Calculated properties

| compound | space group | case | observed | method | remark | result |
|---|---|---|---|---|---|---|
| tetragonal Ni2RuCu | #123 | - | - | r2SCAN + SOC | - | m_orb(Ni) for M ∥ c 0.023 μ_B; orbital moment of Ni for a-axis magnetisation 0.026 μ_B |
| orthorhombic MgIr3 | #44 | - | - | r2SCAN meta-GGA | - | frequency of the lowest Γ-point optical mode (negative values denote imaginary frequencies) 121.0 cm^-1 |
| orthorhombic HfZr2Bi3 | #63 | - | - | r2SCAN+rVV10 | - | number of electrons in occupied 6p states per Bi atom 3.5; E_F-referenced center of mass of the occupied Bi 6p partial DOS -2.91 eV |
| orthorhombic La2NiP | #63 | - | - | r2SCAN+rVV10 | - | V/N 26.0 Å³ per atom |
| monoclinic Na4LiOsO6 | #12 | - | - | r2SCAN meta-GGA | - | avg. spin mag. moment per Os (own + induced) 1 μ_B |
| C16H12N6Pd | P21/c | - | - | r2SCAN + SOC | - | r2SCAN gap with SOC 2.40 eV |
| rhombohedral NaLi2Au3C6 | #155 | - | - | DFT (PBEsol) | - | density 5.616 g cm⁻³; mean NN distance 1.709 Å; a-axis lattice constant 6.812 Å; average bond length from Li to its 6 closest atoms 2.266 Å; average bond length from Na to its 6 closest atoms 2.599 Å |
| tetragonal MgInAl2 | #99 | - | - | r2SCAN meta-GGA | - | In 5s partial density of states at the Fermi level per eV per In atom 0.10; In 5p partial density of states at the Fermi level per eV per In atom 0.34; Al 3p partial density of states at the Fermi level per eV per Al atom 0.28 |
| orthorhombic Al2B3N5 | #44 | -1% (001) biaxial strain | - | DFT (PBEsol) | without LO-TO splitting | maximum zone-center phonon frequency (no LO-TO splitting) 1047 cm^-1 |
| monoclinic MoP2 | #12 | using the NbP2 cell parameters | - | r2SCAN meta-GGA | - | frequency of the lowest Γ-point optical mode (negative values denote imaginary frequencies) 166.3 cm^-1 |
| monoclinic AgInW2O8 | #15 | - | - | r2SCAN meta-GGA | - | modulus of rigidity 42.3 GPa; elastic modulus (E) 115 GPa; transverse contraction ratio 0.35; density 7.96 g cm⁻³; bulk modulus −V(∂P/∂V) 128 GPa; elastic anisotropy (universal index) 1.3 |
| β-KBiSe2 | - | - | band gap 1.09 eV (powder, diffuse reflectance) | r2SCAN0 | - | calculated VBM–CBM gap 2.54 eV |
| MnFeZn4 | P4/mmm | +0.8% uniaxial strain along [100] | - | PET-OMat-S (machine-learned potential) | without LO-TO splitting | maximum zone-center phonon frequency (no LO-TO splitting) 230 cm^-1 |
| triclinic Cu3AuS2 | #1 | - | - | r2SCAN meta-GGA | - | ΔE_hull 48 meV per atom; cohesive energy 3.68 eV/atom; density 7.13 g cm⁻³; DFT+SOC formation energy -0.170 eV/atom |
| orthorhombic TaMo5 | #65 | at p = 5 GPa | - | PET-OMat-S (machine-learned potential) | - | V/N 15.8 Å³ per atom |
| (10-10)-oriented hexagonal Au5Cu surface | #189 | t_film = 4.2 Å | - | r2SCAN meta-GGA | doubtful | E_vac − E_F 5.31 eV |
| Zn2SiO4 phase II | - | neutral Zn-site vacancy (V_Zn), Zn-rich | - | r2SCAN meta-GGA | - | formation energy without structural relaxation 7.53 eV; Δμ_tot 2 μ_B |
| trigonal Zr3Ta2AlC2 | #156 | neutral Ta-site vacancy (V_Ta) (site 1 of 2), 32-site supercell | - | rev-vdW-DF2 | - | electronic DOS in a window of about ±0.4 eV centered on the Fermi energy 0.595 states/eV per atom |
| rhombohedral Zn2Al3CrO8 | #166 | 600 K | - | r2SCAN+U | - | phonon thermal conductivity 14 W/m-K; lattice thermal conductivity κ_pure of isotopically pure material 14 W/m-K; lattice thermal conductivity at a grain size of 100 nm 8.8 W/m-K; lattice contribution to the thermal diffusivity 3.5 mm²/s; ρc_v 3.87 MJ/(m³ K); heat-capacity-weighted anharmonic linewidth (% of frequency) 1.8 |
| trigonal Pr2O2S | #164 | - | - | r2SCAN meta-GGA | - | ε_∞ 4.89; ε_ionic 8.73; n 2.21; n_max − n_min 0.001; sub-bandgap reflectance 0.142; electronic polarizability 13.0 Å³ per formula unit |
| CuMoF6 | R-3 | - | - | AM05+U | - | net magnetization 0.12 Bohr magnetons per atom |
| tetragonal FePd5Se | #123 | - | - | r2SCAN meta-GGA | - | average Bader volume of Fe 10.9 Å3; average Bader volume of Pd 16.4 Å3; average Bader volume of Se 17.0 Å3 |
| EuCu2Ge2 | I4/mmm | - | - | r2SCAN meta-GGA | - | ε_2^inter(0.5 eV) 95; ε_2^inter(0.75 eV) 49; ε_2^inter(1 eV) 20; ε_2^inter(1.25 eV) 11; ε_2^inter(1.5 eV) 9.0; ε_2^inter(2 eV) 14 |
| tetragonal Y2MgIr | #123 | - | - | r2SCAN meta-GGA | - | plasma energy 4.24 eV; root mean square (RMS) electron velocity on the Fermi surface 4.90 ×10⁵ m/s; bulk resistivity × electron mean free path 14.5 ×10⁻¹⁶ Ω m²; ω_p,min 3.24 eV; maximum plasma energy ħω_p 4.66 eV; ρ_0λ along the best axis 12.9 ×10⁻¹⁶ Ω m² |
| cubic rubidium manganese fluoride (100)/zinc-blende aluminum antimonide (100) | - | - | - | r2SCAN+rVV10 | - | interfacial work of separation 1.30 J m-2; minimum interfacial distance 1.74 Å; dipole-induced potential shift at the interface -1.92 eV |
| cubic Mn2FeCo | #216 | - | - | r2SCAN meta-GGA | - | number of electrons in occupied 3d states per Mn atom 5.6; E_F-referenced center of mass of the occupied Mn 3d partial DOS -3.25 eV; number of electrons in occupied 3d states per Fe atom 6.7; E_F-referenced center of mass of the occupied Fe 3d partial DOS -3.31 eV; number of electrons in occupied 3d states per Co atom 7.8; E_F-referenced center of mass of the occupied Co 3d partial DOS -2.54 eV |
| hexagonal Ti6FeS2 | #189 | - | - | r2SCAN meta-GGA | - | mean net atomic charge of Ti from Bader analysis 0.96 e; mean net atomic charge of Fe from Bader analysis -2.22 e; mean net atomic charge of S from Bader analysis -1.76 e |
| cubic Sc2O3 | Ia-3 | F on O's site next to Mg on Sc's site | - | PBE0 | - | E_b (> 0 is attractive) for F_O^• + Mg_Sc^× → (F_O–Mg_Sc)^• 0.26 eV; E_b (> 0 is attractive) for F_O^• + Mg_Sc′ → (F_O–Mg_Sc)^× 0.52 eV |
| (0001)-oriented D019 MoIr3 surface | - | terminated by MoIr3 over MoIr3 | - | r2SCAN meta-GGA | - | surface energy σ 2.73 J m-2 |
| SrCuScS3 | Cmcm | at 300 K | - | r2SCAN meta-GGA | - | frequency at which the normalised accumulated lattice thermal conductivity for 100 nm crystallites reaches 50% 86 cm^-1; frequency at which the normalised accumulated lattice thermal conductivity for 100 nm crystallites reaches 90% 200 cm^-1 |
| hexagonal Sc2AlN | #194 | - | - | r2SCAN meta-GGA | - | magnitude of the Al quadrupole coupling constant 19.4 MHz; highest ν_NQR(Al) 5.83 MHz; V_zz at the N nucleus 0.44 ×10²¹ V/m²; η of the EFG at N 0.00; magnitude of the N quadrupole coupling constant 0.219 MHz; highest ν_NQR(N) 0.164 MHz |
| triclinic KLiNp2Br8 | #2 | - | - | r2SCAN+U | - | V/N 35.7 Å³ per atom |